Calculated properties

Calculations on LaCuSiN (space group P4/nmm) with r2SCAN meta-GGA yield a V/N of 15.8 Å3/atom. With r2SCAN meta-GGA, we obtain for MoTi2SiC4 (space group P3m1) a V/N of 12.3 Å3/atom. Calculations on Th3P4-type trihafnium tetranitride with PBE+D3 yield a V/N of 10.6 Å3/atom. When it is measured, the volume is 10.75 Å³/atom (diffraction). With OFR2, we obtain for OTi₂Zr (space group Cmmm) a V/N of 14.6 Å3/atom. Calculations on ordered GaBr₀.₅Cl₀.₅ (space group Amm2) with r2SCAN+D3(BJ) (remark: doubtful: it relaxed to a cell whose proportions differ from the given one's by over 8%) yield a V/N of 27.4 Å3/atom. With r2SCAN+rVV10, we obtain for Ac₂Ge₂Te (space group Cmmm) a V/N of 29.5 Å3/atom. Calculations on AgCuGaSc (space group F-43m) with r2SCAN meta-GGA yield a V/N of 16.1 Å3/atom. Calculations on Cu2GaAlSe4 (space group Aem2) (+3.6% biaxial strain in the (001) plane) with DFT (PBEsol) yield a V/N of 22.2 Å3/atom. With r2SCAN+D4, we obtain for LiC₃₂O₄N₂H₃₃ (space group P1) a V/N of 8.4 Å3/atom. With SCAN, we obtain for ordered Ga₀.₅Al₀.₅N (space group P4/nmm) (at a pressure of 10 GPa) a V/N of 8.5 Å3/atom. Calculations on Sr2YAgSe4 (space group P2/m) with r2SCAN+rVV10 yield a V/N of 26.9 Å3/atom. Calculations on CTaV₂ (space group Cmcm) with r2SCAN meta-GGA yield a V/N of 11.8 Å3/atom. With r2SCAN meta-GGA, we obtain for Cu9Sn8 (space group Fmm2) a V/N of 18.1 Å3/atom. Calculations on SrIn2I4 (space group C2/m) (at 4 GPa) with r2SCAN meta-GGA yield a V/N of 34.8 Å3/atom. Calculations on CoGe₂NNiSr₂ (space group Cm) with r2SCAN meta-GGA yield a V/N of 18.8 Å3/atom. Calculations on La₂MgSb₂ (space group I4/mmm) with r2SCAN meta-GGA yield a V/N of 31.3 Å3/atom.